Q: What does linear response in r2SCAN give for TiRuRhIn (P4/nmm)?
A: The electron-phonon coupling λ in r2SCAN is 0.05.

Q: What does HSE06 give for CuBe₂GaS₄ (I-4, no. 82)?
A: The calculated least direct gap is 3.36 eV, the density is 3.54 g/cm³ and the energy above competing phases is 19 meV/atom.

Q: What does DD-r2SCANH with spin-orbit coupling give for BaTiB₂O₆ (Cm, no. 8)?
A: The excess of the least direct gap over the band gap by DD-r2SCANH is 0.30 eV.

Q: What does PET-OMAD-S (machine-learned potential) give for Zr₂TaC₂N (P-3m1, no. 164)?
A: The volume is 11.8 Å³/atom.

Task: estimate the r²SCAN result for Ba₂Al₂ThO₇ (C2/c, no. 15).
Answer: density 5.94 g/cm³, energy above competing phases 48 meV/atom and cohesive energy 6.51 eV/atom

Q: What does r2SCAN+rVV10, averaged at 300 K give for BaAg₂Se₂ (I4₁/amd, no. 141)?
A: The mean hole mass is 0.70 mₑ.

Q: What does r2SCANh give for LiLaOS (P4/nmm, no. 129)?
A: The calculated band gap is 4.28 eV.

Task: estimate the r²SCAN result for Nd₂CrN₃ (Immm, no. 71) (remark: 4f moments left out).
Answer: largest atomic moment 2.05 μB, magnetisation 0.00 T, size of the spin polarisation at Fermi level 0.0 % and lead of parallel spins over the best other order -187 meV per magnetic atom

Q: What does r2SCAN+rVV10 give for La₇Te₈ (Fm-3m, no. 225)?
A: The volume is 35.6 Å³/atom.

Q: What does r²SCAN give for SrHgTi₂O₆ (Pmc2₁, no. 26)?
A: The energy of formation is -2.76 eV/atom.

Q: What does r2SCAN+rVV10 give for Bi₂InO₃I₃ (Pmmn, no. 59)?
A: The density is 7.27 g/cm³, the energy above competing phases is 32 meV/atom and the cohesive energy is 3.46 eV/atom.

Q: What does r2SCAN+rVV10 give for Na₈O(O₂)(OH)₄ (C2/m, no. 12)?
A: The density is 2.35 g/cm³, the energy above competing phases is 41 meV/atom and the cohesive energy is 3.38 eV/atom.

Q: What does GGA-PBE give for Rb₂AgVTe₄ (Fddd, no. 70)?
A: The density is 4.54 g/cm³, the energy above competing phases is -26 meV/atom and the cohesive energy is 2.98 eV/atom.

Q: What does r2SCAN+rVV10 give for MnNbO4 (I41md)?
A: The energy of formation is -2.60 eV/atom.

Task: estimate the GGA-PBE result for La₆Ni₆As₁₇ (I-43m, no. 217).
Answer: net moment 0.00 μB/atom

Task: estimate the GGA-PBE result for AgF2 (Pa-3).
Answer: volume 14.0 Å³/atom
Measurements on AgF2 (Pbca) find a volume of 13.80 Å³/atom (diffraction).

Q: What does GFN1-xTB (tight binding) give for cubic BAs (+3% biaxial strain in the (001) plane)?
A: The calculated smallest direct gap is 2.885 eV.
Experiment gives unstrained BAs (zinc blende, F-43m) a smallest direct gap of 4.12 eV (300 K, spectroscopic ellipsometry).

Q: What does TPSS give for CaRu2Ge2 (I4/mmm)?
A: The volume is 18.2 Å³/atom.

Task: estimate the r²SCAN result for CaAg₂Fe₂S₅ (Cmc2₁, no. 36).
Answer: net moment 0.00 μB/atom

Task: estimate the r2SCAN+rVV10 result for K₂Pb₂As₄S₉ (P1, no. 1).
Answer: calculated least direct gap 1.80 eV

Q: What does r²SCAN give for Nb₂Ni₃S₈ (Pbam, no. 55)?
A: The density is 4.17 g/cm³, the energy above competing phases is -30 meV/atom and the cohesive energy is 4.74 eV/atom.

Q: What does MS2 give for ordered Mg₀.₅Zn₀.₅Se (P3m1, no. 156)?
A: The lowest optical phonon at the zone centre (negative if imaginary) is 53.85 cm⁻¹.

Q: What does r2SCAN+rVV10 give for MgV₂O₃ (P-3m1, no. 164)?
A: The volume is 9.6 Å³/atom.

Task: estimate the LDA result for ordered Mg₀.₅Zn₀.₅O (R3m, no. 160).
Answer: energy of formation -2.30 eV/atom

Q: What does vdW-DF-cx give for Ti2CS (P63/mmc) (at 10 GPa)?
A: The density of states within about 0.2 eV of the Fermi level is 0.233 states/eV per atom.

Task: estimate the r2SCAN with the coupling to phonons result for Tl₇Se₈ (Fm-3m, no. 225).
Answer: Sommerfeld coefficient γ in r2SCAN 22.69 mJ/(mol K²)

Q: What does r²SCAN give for Mn₂Cu₄InSn (R-3m, no. 166)?
A: The energy of formation is -0.03 eV/atom.

Task: estimate the GGA-PBE result for FeTiTaO₆ (P4₂nm, no. 102).
Answer: density 6.30 g/cm³, energy above competing phases 53 meV/atom and cohesive energy 6.54 eV/atom

Task: estimate the rev-vdW-DF2 result for a sheet of WSeTe (P-3m1) (3 layers).
Answer: cleavage energy 0.41 J/m2

Q: What does r2SCAN+D4 with independent particles and HSE06's gap give for LaTeCl (P4/nmm, no. 129)?
A: The spread of the onset of absorption between polarisations is 0.73 eV.

Q: What does GGA-PBEsol give for α-NiS (P6₃/mmc, no. 194) (at 10 GPa)?
A: The volume is 12.1 Å³/atom.
Experimentally, NiS (P63/mmc) at ambient pressure has a volume of 13.71 Å³/atom (300 K, diffraction).

Task: estimate the MACE-MPA-0 (machine-learned potential) result for Ru₂GeTa (P4/mmm, no. 123).
Answer: lowest optical phonon at the zone centre (negative if imaginary) 120.6 cm⁻¹